First-principles data

crystal, space group, system, theory, remark, result, experimental value
Si with 3×10¹⁴ cm⁻³ B at +0.6% strain, -, -, VASP (PBEsol), the next with an even envelope, energy splitting to the next level 24.9 meV, -
tetragonal MgO3Zn2, I4/mmm, [001] axis strained uniaxially by -1.5%, DFT (PBEsol), -, E(ε) − E(0) 1.455 meV/atom, -
rhombohedral CdF4Sr, R-3m, -, DFT (PBEsol), -, static k value 8.7, -
NaCa2AgSb2, P21/m, -, hybrid DFT (HSE06), -, cell volume per atom 27.1 Å³/atom, -
trigonal Ge2Li7, P-3m1, -, DFT (r2SCAN), -, net spin moment 0.00 μB per atom, -
orthorhombic ordered W0.5Mo0.5Se2, Pmmn, [001] axis strained uniaxially by -4.5%, AM05, -, theoretical electronic band gap 0.83 eV, "W0.5Mo0.5Se2 (monolayer, P63/mmc): optical gap = 1.63 eV (monolayer, 12 K, photoluminescence)"
ZB indium monoarsenide, -, -, RPBE+D3, -, cell volume per atom 29.3 Å³/atom, volume = 27.79 Å³/atom (diffraction)
CrMoO6, -, sheet, DFT (LDA), -, direction-averaged hole mass mh (harmonic mean) 1.052 m_0, -
orthorhombic NTiZr, Pmn21, -, DFT (r2SCAN), without LO-TO splitting, highest phonon wavenumber at q = 0 (without LO–TO splitting) 571 cm⁻¹, -
hexagonal lithium chloride, P63/mmc, -, DFT (r2SCAN), -, ρ_calc 2.11 g/cc; decomposition energy (negative if stable) 17 meV/atom; atomization energy per atom 3.49 eV/atom, "LiCl (Fm-3m): cohesive energy = 682 kJ/mol, or 3.53 eV per atom (heats of formation); LiCl (rock-salt, Fm-3m): density = 2.07 g/cm³"
rhombohedral ordered Cd0.5Zn0.5GeO3, R-3, -, DD-r²SCANH with spin-orbit coupling, -, theoretical electronic band gap 4.91 eV, -
trigonal CdHg2La3, P-3m1, -, DFT (r2SCAN), -, ΔHf -0.52 eV/atom, -
KFeO2, P212121, -, PBE+U, -, net spin moment 0.00 μB per atom, -
cubic CdMn2Te4, Fd-3m, -, DFT (r2SCAN), -, theoretical electronic band gap 0.00 eV, -
tetragonal dimanganese nitride, P4/nmm, -, DFT (r2SCAN), -, energetic preference for ferromagnetism over the lowest-lying alternative ordering -304 meV per magnetic atom, -
tetragonal PdTi, P4/mmm, -, DFT (PBEsol), -, average DOS within approximately ±0.2 eV of the Fermi level 1.162 states/eV per atom; mean Fermi speed 3.923 10⁵ m/s; G_VRH 66.40 GPa; Hill-averaged Young's modulus 177.0 GPa; elastic modulus C11 270.2 GPa; elastic modulus C12 106.4 GPa, -